DFT results

Within HISS, orthorhombic CuNiRuTa (No. 47) (-0.8% biaxial strain in the (001) plane) is found to have a V/N of 13 Å^3/atom.
Within hybrid DFT (HSE06), orthorhombic CrCoO₄ (No. 63) is found to have a calculated direct band gap of 2.73 eV, a mass density of 4.02 g/cc and a decomposition energy (negative if stable) of 80 meV atom⁻¹. When CrCoO4 (phase not stated) is measured, the density is 4 g/cm³ (298 K).
tetragonal InTi₃ (No. 123) was studied in DFT (PBEsol), where its density of electronic states g(E) within roughly 0.2 eV on either side of the Fermi level equals 1.690 states/eV per atom and its mean magnitude of the group velocity on the Fermi surface equals 1.919 10⁵ m/s.
Within r2SCAN+rVV10, tetragonal AuIrBa₂N (No. 123) is found to have a ΔE_f of -0.8 eV atom⁻¹.
triclinic ZnHgMg₂SeTe₃ (No. 1) was studied in PET-OMat-S (machine-learned potential), where its shear sound speed (polycrystalline) equals 1.707 km/s and its Debye temperature from elastic constants equals 179.5 K.
Within r2SCAN+rVV10, the (100) surface of BaTe (Pm-3m) (ending in half a plane of Te over Ba) is found to have an E_surf of 0.7 J m⁻².
hexagonal W₃Zn₂O₈ (No. 186) (temperature: 300, grain: 50) was studied in Boltzmann equation in PET-MAD, on a structure that the potential relaxed and DFT didn't, where its relative coherence contribution to the lattice thermal conductivity at 300 K (BTE, machine-learned potential) equals 1.62 %, its τ_4ph⁻¹/τ_tot⁻¹ for heat-carrying phonons at T = 300 K (machine-learned potential, Boltzmann equation) equals 6.0 %, its Λ at κ_cum/κ_L = 0.5 (MLP-based phonon BTE, 300 K) equals 75.2 nm, its lattice thermal conductivity κ_a at 300 K (Boltzmann transport, ML potential) equals 14.66 W m-1 K-1, its κ_lat along the b axis at 300 K from the phonon Boltzmann equation with a machine-learned potential equals 14.66 W m-1 K-1 and its lattice thermal conductivity along the c axis at 300 K (BTE, MLIP) equals 6.90 W m-1 K-1.
Within r2SCAN+U shifted to the HSE06 gap, orthorhombic MoHg₂TlF₆ (No. 71) is found to have a calculated absorption onset relative to the band gap of 0.10 eV, an absorption threshold for vertical transitions at α = 10 μm⁻¹ of 1.83 eV, a linear absorption coefficient (direct transitions, 589 nm) of 2.9 per μm and an ideal PCE at 0.5 μm absorber thickness (direct transitions only) of 24.9 %.
Within DFT (r2SCAN), monoclinic ZrCu₂Ba₂S₅ (No. 12) is found to have a mean on-site force constant Φ_ii of Ba of 73 N/m, a mean on-site force constant Φ_ii of Cu of 68 N/m, a mean on-site force constant Φ_ii of Zr of 126 N/m and a mean on-site force constant Φ_ii of S of 112 N/m.
Within DFT (r2SCAN), tetragonal InCsTe₂ (No. 119) is found to have a V/N of 41 Å^3/atom. When InCsTe2 (C2/c) is measured, the volume is 42.56 Å³/atom (293 K, diffraction).
Within hybrid DFT (HSE06), hexagonal RhCsTe₂ (No. 194) is found to have a calculated E_g of 1.1 eV.
Within B3LYP, perovskite ScGdO₃ (on the r2SCAN structure) is found to have a calculated E_g of 6.4 eV.
Ir2Si (P-62m) was studied in PBEsol+SOC, where its density of electronic states g(E) within roughly 0.2 eV on either side of the Fermi level equals 0.860 states/eV per atom.
Within r2SCAN+rVV10 with HSE06 band edges, Al on Mg's site in Ba2MgBiSb (Cmc21) (in the growth that favours it most) is found to have a formation energy with the Fermi level at midgap of 0.33 eV.
LaPO4 (P21/c) was studied in r2SCAN+D3, where its bulk modulus B_0 equals 120 GPa. Measurements on LaPO4 (P21/c) find a bulk modulus of 99 GPa (monazite).
Within DFT (r2SCAN), triclinic Sn₄Sr₄O₁₁ (No. 1) is found to have a bulk/shear modulus ratio of 1.62, a v_l of 5.43 km/s, a transverse wave speed c_T of 3.16 km/s, a Debye velocity of 3.51 km/s, a Debye temperature θ_D of 432 K and a κ_ph,min of 1.1 W m-1 K-1.
Ca2MgH6 (P-3m1) was studied in DFT (r2SCAN), where its electron effective mass in the ab plane equals 0.47 m_e and its effective electron mass in the c direction equals 0.60 m_e.
Within DFT (r2SCAN), antifluorite K₂O (No. 225) (remark: without LO-TO splitting) is found to have a top zone-centre optical mode of 215 1/cm.
tetragonal MoHf₂ (No. 139) was studied in DFT (r2SCAN), where its ρ_0λ within the basal plane equals 6.643 10⁻¹⁶ Ω m² and its out-of-plane (c-axis) ρλ product equals 10.20 10⁻¹⁶ Ω m².
Within DFT (r2SCAN), tetragonal MnNaSb (No. 129) (at 300 K) is found to have a median heat-carrier speed in the most thermally conductive direction of 1.5 km/s and a median phonon lifetime (heat-carrying modes, κ_max direction) of 13 ps.
orthorhombic NpTl₃I₈ (No. 21) was studied in r2SCAN+U, where its Drude plasma frequency equals 1.28 eV, its rms band velocity at the Fermi level equals 2.90 ×10⁵ m/s, its λ × ρ_0 equals 96.6 ×10⁻¹⁶ Ω m², its plasma frequency along the direction where it is lowest equals 0.43 eV, its largest principal plasma frequency equals 1.83 eV and its figure of merit ρλ along the optimal transport axis equals 53.8 ×10⁻¹⁶ Ω m².
A (210) slab of rutile PbO₂ was studied in DFT (r2SCAN), where its E_surf equals 1.0 J m⁻².
rhombohedral Bi₂AuK₂Cs₃ (No. 166) was studied in r2SCAN+rVV10, where its convex hull distance ΔE_hull equals 0.0 meV atom⁻¹, its energy of cohesion equals 2.20 eV atom⁻¹, its mass density equals 5.43 g/cc and its E_form (SOC) equals -0.552 eV atom⁻¹.
Within vdW-DF3-opt1, NbW2Ge2Si4 (Fmm2) is found to have a density of electronic states g(E) within roughly 0.2 eV on either side of the Fermi level of 0.290 states/eV per atom.